Computed values

crystal & space group & system & observed & method & result \\
\hline
boron nitride (BN) & #216 & ε_[001] = +3.6%, uniaxial & unstrained BN (F-43m): volume = 5.91 Å³/atom (diffraction) & non-SCC DFTB (tight binding) & V/N 6.5 Å³/atom \\
Sr2Ag2Zn3 & C2/m & - & - & DFT-r2SCAN & avg. Bader vol. (Sr) 21.8 Å³; avg. Bader vol. (Ag) 29.9 Å³; avg. Bader vol. (Zn) 23.2 Å³ \\
K5SnSb3 & P21/c & - & - & r2SCAN+rVV10 & m$_{h}$* along b 0.40 m₀; hole mass 9° off the bc-plane normal 2.4 m₀; effective hole mass along a direction tilted 9° from the c axis 3.5 m₀ \\
AgYSrSe$_{3}$(001) slab & #11 & 8.9 Å thick film & - & DFT-r2SCAN & surface energy 0.42 J m-2 \\